| formula | unit cell volume [Å³], lab-measured |
|---|---|
| Na2Ge2Se5 (Pna21, 36 atoms per cell, 293 K, diffraction) | 955.4 |
| H2PbC2S2N2Cl2 (P212121, 44 atoms per cell, 293 K, diffraction) | 772.6 |